[r2SCAN+rVV10] rhombohedral strontium silver iodide (Sr3Ag4I) in No. 166: density = 5.65 g/cm³, energy above competing phases = 20 meV/atom, cohesive energy = 3.05 eV/atom, states at Fermi level = 0.46 per eV per atom
[r2SCAN+rVV10] KAg2BS3 in P-1: density = 4.16 g/cm³, cohesive energy = 3.83 eV/atom
[DFT-r2SCAN] rhombohedral Fe2Cr4TeS7 in No. 160: density = 4.32 g/cm³, cohesive energy = 4.13 eV/atom
[r2SCAN+rVV10] monoclinic LaSeBr in No. 14: density = 5.15 g/cm³, energy above competing phases = 17 meV/atom, cohesive energy = 5.12 eV/atom
[DFT-r2SCAN] tetragonal Li-Ti-Al compound LiTi2Al5 in No. 123: density = 3.21 g/cm³, states at Fermi level = 0.306 per eV per atom
[DFT-r2SCAN] tetragonal cesium barium phosphide (CsBaP) in No. 129: density = 3.87 g/cm³, energy above competing phases = 33 meV/atom, cohesive energy = 2.89 eV/atom
[r2SCAN+rVV10] cubic cesium copper indium chloride (Cs2CuInCl6) in No. 225: density = 4.18 g/cm³, cohesive energy = 3.34 eV/atom
[DFT-r2SCAN] orthorhombic strontium lead oxide (Sr2PbO4) in No. 55: density = 6.75 g/cm³, energy above competing phases = -42 meV/atom, cohesive energy = 4.79 eV/atom
[DFT-r2SCAN] YZnSi in P63/mmc: density = 5.17 g/cm³, cohesive energy = 4.15 eV/atom, states at Fermi level = 0.38 per eV per atom
[DFT-PBEsol] tetragonal magnesium zinc oxide (MgZnO2) in No. 123: density = 5.283 g/cm³, mean distance to the nearest neighbour = 2.119 Å, mean distance from Zn to its 6 nearest neighbours = 2.122 Å, mean distance from Mg to its 6 nearest neighbours = 2.122 Å
[vdW-DF3-opt2] rhombohedral bismuth scandium gallium oxide (Bi2ScGaO6) in No. 146: density = 8.09 g/cm³, energy above competing phases = 18 meV/atom
[r2SCAN+rVV10] trigonal Ca2SnSbI5 in No. 156: density = 4.40 g/cm³, cohesive energy = 3.27 eV/atom
[r2SCAN+rVV10] hexagonal SrZnOSe in No. 186: density = 5.06 g/cm³, energy above competing phases = 3 meV/atom, cohesive energy = 4.32 eV/atom
[r2SCAN+rVV10] monoclinic LiCdBSe3 in No. 4: density = 4.45 g/cm³, energy above competing phases = 78 meV/atom, cohesive energy = 3.51 eV/atom
[DFT-r2SCAN] tetragonal thallium magnesium fluoride (Tl2MgF4) in No. 139: density = 7.40 g/cm³, energy above competing phases = -6 meV/atom, cohesive energy = 4.08 eV/atom
[DFT-r2SCAN] tetragonal manganese iron zinc carbide (Mn2FeZnC) in No. 123: density = 6.76 g/cm³, cohesive energy = 4.09 eV/atom, states at Fermi level = 0.355 per eV per atom
[r2SCAN+rVV10] monoclinic thallium mercury oxide (Tl2Hg3O4) in No. 15: density = 10.46 g/cm³, energy above competing phases = 65 meV/atom, cohesive energy = 2.54 eV/atom
[r2SCAN+rVV10] trigonal lanthanum chloride (LaCl9) in No. 143: density = 2.54 g/cm³, cohesive energy = 2.80 eV/atom
[DFT-r2SCAN] tetragonal tantalum hafnium tungsten carbide (TaHfWC3) in No. 107: density = 14.27 g/cm³, mean distance to the nearest neighbour = 2.222 Å, lattice constant a = 3.167 Å, lattice constant c = 13.44 Å, mean distance from the Hf site to its 6 nearest neighbours = 2.251 Å
[DFT-PBE] Sc6NiSi3 in P21/m: density = 3.45 g/cm³, energy above competing phases = 168 meV/atom, cohesive energy = 4.87 eV/atom, states at Fermi level = 0.83 per eV per atom
[r2SCAN+U] tetragonal strontium lanthanum aluminum oxide (SrLaAlO4) in No. 107: density = 5.94 g/cm³, energy above competing phases = -10 meV/atom; vs observed: SrLaAlO4 (tetragonal, I4/mmm): density 5.93 g/cm³
[DFT-r2SCAN] rhombohedral yttrium manganese arsenide (YMnAs2) in No. 166: density = 5.75 g/cm³, cohesive energy = 4.22 eV/atom
[r2SCAN+D3] cubic perovskite CsCaBr3 in No. 221: density = 3.76 g/cm³, energy above competing phases = -13 meV/atom; vs observed: CsCaBr3 (Pm-3m): density 3.72 g/cm³ (Eu2+-doped)
[DFT-PBEsol] trigonal BaGaGeH in No. 156: density = 5.691 g/cm³, lattice constant a = 4.311 Å, lattice constant c = 5.087 Å; vs observed: a = 4.334, c = 5.189 Å (diffraction)
[DFT-r2SCAN] rhombohedral barium chromium oxide (Ba6Cr2O9) in No. 155: density = 5.32 g/cm³, cohesive energy = 5.22 eV/atom
[DFT-r2SCAN] rhombohedral cobalt beryllium arsenide (Co3Be4As) in No. 166: density = 6.38 g/cm³, energy above competing phases = 153 meV/atom, cohesive energy = 4.10 eV/atom, states at Fermi level = 0.33 per eV per atom
[DFT-r2SCAN] tetragonal NbO(AsO4) in No. 85: density = 4.67 g/cm³, cohesive energy = 5.47 eV/atom
[DFT-PBE] cubic Zr-Al compound Zr3Al in No. 223: density = 5.86 g/cm³, energy above competing phases = 54 meV/atom, cohesive energy = 5.75 eV/atom, states at Fermi level = 1.31 per eV per atom; vs observed: Zr3Al (Pm-3m): density 5.971 g/cm³ (X-ray density)
[DFT-r2SCAN] monoclinic Ag2TeS3 in No. 9: density = 5.14 g/cm³, energy above competing phases = -15 meV/atom, cohesive energy = 2.90 eV/atom
[DFT-PBE] KNbF6 in Fm-3m: density = 2.08 g/cm³, cohesive energy = 5.04 eV/atom
[DFT-r2SCAN] hexagonal scandium tin carbide (Sc2SnC) in No. 194: density = 5.02 g/cm³, energy above competing phases = -38 meV/atom, cohesive energy = 5.52 eV/atom, states at Fermi level = 0.41 per eV per atom
[r2SCAN+rVV10] AgGaCl6 in P2/c: density = 2.99 g/cm³, energy above competing phases = 87 meV/atom, cohesive energy = 2.61 eV/atom